Ag1 Al6 La1 (space group P4/mmm, #123) was studied in GGA-PBEsol, where its minimum optical phonon frequency ω_min at the Γ point (imaginary modes negative) equals 57.45 1/cm, its phonon contribution to the basal-plane electrical resistivity at 300 K equals 21.59 micro-ohm cm, its c-axis resistivity due to electron-phonon scattering at 300 K equals 41.99 micro-ohm cm, its dimensionless electron–phonon coupling λel-ph equals 0.313 and its electronic MFP λe (T = 300 K) equals 9.690 nm. Within r2SCAN+rVV10, Ag2 Br9 Cs3 Np1 (space group P-3m1, #164) is found to have a magnetization M of 0.00 μ_B/atom. SrNiCu2 (space group R-3m) was studied in r²SCAN, where its unscreened plasma frequency equals 4.77 eV, its rms band velocity at the Fermi level equals 6.26 ×10⁵ m/s, its resistivity–mean free path product (ρλ) equals 14.0 ×10⁻¹⁶ Ω m², its smallest principal plasma frequency equals 3.03 eV, its maximum plasma energy ħω_p equals 5.44 eV and its product of bulk resistivity and mean free path (ρ0λ) along the optimal axis equals 11.0 ×10⁻¹⁶ Ω m². Mn3 Rh4 Sn1 (space group I4/mmm, #139) was studied in r²SCAN, where its average Bader volume of Mn equals 10.6 Å³, its average Bader volume of Rh equals 17.6 Å³ and its average Bader volume of Sn equals 14.9 Å³. Within r²SCAN, Al1 K2 Na1 O3 (space group Cmme, #67) is found to have a splitting of the top two valence bands of 0.11 eV. Ag1 Au1 Cu1 Zn1 (space group Pmmm, #47) (lattice parameters set to RhAuCuZn values) was studied in HSE, where its calculated band-gap energy equals 0.00 eV. Si–B–C glass (40 at.% Si, 46 at.% B and 14 at.% C, ρ = 2.492 g/cm³) was studied in r2SCAN+rVV10 (remark: a learned potential made the glass), where its pressure equals -2.1 GPa. Within vdW-DF2, Se (space group C2/m) is found to have a minimum optical phonon frequency ω_min at the Γ point (imaginary modes negative) of 59.26 1/cm. Within r²SCAN, Hf2CS MAX phase is found to have a color coordinate L* of 74, an a* coordinate in CIELAB color space of 4, a b* of 6 and a chroma (C*ab) of 7. SiBaOxNy glass (Si:Ba = 75:25, O:N = 49:51) was studied in r2SCAN+rVV10 (remark: a learned potential made the glass), where its Cahill minimum lattice thermal conductivity at 300 K equals 1.0 W/m-K, its Cahill–Pohl κ_min(T → ∞) equals 1.2 W/m-K, its compressional wave velocity equals 5.79 km/s and its shear wave velocity equals 3.25 km/s. Within r2SCAN+U, Fe2 La1 O8 Sr3 (space group Amm2, #38) is found to have a shear modulus of elasticity of 74.6 GPa, a tensile modulus of 189 GPa, a ν of 0.27, a crystal density of 5.68 g/cc, a K of 135 GPa and a universal anisotropy index A^U of 0.04. Within r²SCAN, Y6ScZn2 (space group C2/m) is found to have an elastic stiffness constant C44 of 31.2 GPa, an elastic stiffness constant C55 of 12.9 GPa, an elastic stiffness constant C66 of 37.4 GPa, an elastic stiffness constant C15 of -8.2 GPa, an elastic stiffness constant C25 of 2.3 GPa and an elastic stiffness constant C35 of 2.3 GPa. Within r2SCAN+U, Mn1 O4 Sc2 (space group Fd-3m, #227) is found to have a bulk elastic modulus of 157 GPa. Within r²SCAN, the Cu1 O1 Sb1 Se2 Sr1 (100) surface (space group P21/m, #11) (Se-terminated, with Sb beneath, from the bulk band edges) is found to have a surface electron affinity of 3.95 eV. Al1 Sb2 Tl1 (space group I-42d, #122) was studied in HSE06+D3, where its formation energy from the elements equals 0.01 eV atom⁻¹. Within r2SCAN+rVV10, TeSe2 (space group C2) is found to have an energy above the ground-state hull of 0.0 meV atom⁻¹, an atomisation energy per atom of 2.65 eV atom⁻¹, a crystal density of 5.48 g/cc and a DFT+SOC formation energy of -0.014 eV atom⁻¹. When Mn2SiO4 (Pnma) is measured, the volume is 11.62 Å³/atom (diffraction). Within r²SCAN, tephroite (Mn2SiO4) is found to have a volume per atom of 11.5 Å³ per atom. Within GGA-PBEsol, O6 P1 Sb1 Sc2 (space group R3m, #160) is found to have a bulk elastic modulus of 90 GPa. In1 Mo2 Ti3 (space group P4/mmm, #123) was studied in r²SCAN, where its ε′(633 nm) equals 2.3 and its imaginary part of the dielectric function at 633 nm equals 24. Ba2 Hf1 Se6 Ti1 (space group R-3m, #166) was studied in r2SCAN+rVV10, where its Vzz(Hf) equals -6.21 ×10²¹ V/m², its Hf quadrupolar asymmetry parameter ηQ equals 0.00, its magnitude of the Hf quadrupole coupling constant equals 506 MHz and its highest Hf NQR frequency equals 108 MHz. I4 Sr1 V1 (space group C2/m, #12) was studied in r2SCAN+U+rVV10, where its volume per atom equals 38.4 Å³ per atom. Within r²SCAN, tetragonal spinel LiZnNbO4 (space group P4322, #95) (evaluated at temperature T = 300 K) is found to have a phonon frequency below which 50% of the heat is carried of 51 1/cm and a phonon frequency below which 90% of the heat is carried of 96 1/cm. Within r2SCAN+rVV10, averaged at 300 K, cubic perovskite SrZrO3 is found to have a mean hole effective mass mh* of 1.93 mₑ. the ordered Sr0.75Ca0.25S (110) surface (space group P4/mmm, #123) (slab thickness = 5.9 Å) was studied in HISS, where its calculated minimum direct band gap equals 4.240 eV. Within r²SCAN, Ca2VPt4Ge3 (space group P-4m2) is found to have a Ge 4p PDOS per atom integrated over occupied states of 3.2 and a centroid of the occupied Ge 4p PDOS (EF = 0) of -3.87 eV. Within r2SCAN with HSE06 band edges, tungsten at the tantalum position in Dion–Jacobson CsBa2Ta3O10 (2h site at (0.5, 0.5, 0.21)) (remark: further charges may be stable) is found to have an ε(+/0) − Ev of 2.93 eV. Within r²SCAN, the La3 N5 Nb2 Se2 (103) surface (space group I4/mmm, #139) (N-terminated, with Nb (out of NbN), LaN (out of La2N) and NbN beneath and, on the other side, terminated by La (out of La2N), with N (out of NbN) and Se beneath) is found to have a surface energy averaged over both terminations of 1.26 J m-2 and a mean direction-averaged surface stress (tensile positive) of 0.6 N/m. Nitrogen at the oxygen position in O3 Sn1 Sr1 (space group Cmcm, #63) (Wyck. 8f, x/a = 0, y/b = 0.37, z/c = 0.55) was studied in r2SCAN with HSE06 band edges (remark: further charges may be stable), where its number of unpaired electrons (q = 0) equals 1 and its number of unpaired electrons (q = -1) equals 0.00. Within r2SCAN with HSE06 band edges, the indium self-interstitial in Bi3 In5 S12 (space group C2/m, #12) (remark: further charges may be stable) is found to have an emission linewidth at 300 K for hole capture by the +1 charge state of 0.38 eV. Ga2 Sc8 Sn1 (space group C2/m, #12) was studied in r²SCAN, where its magnetization M equals 0.31 μ_B/atom. Within r2SCAN0, delafossite LaCuO2 (space group R-3m) (-1.5% biaxial strain in the (11-20) plane) is found to have a calculated minimum direct band gap of 5.007 eV. Within r²SCAN, L21 Pd2TiIn is found to have an elastic stiffness constant C11 of 169 GPa, an elastic stiffness constant C12 of 153 GPa and an elastic stiffness constant C44 of 66.6 GPa.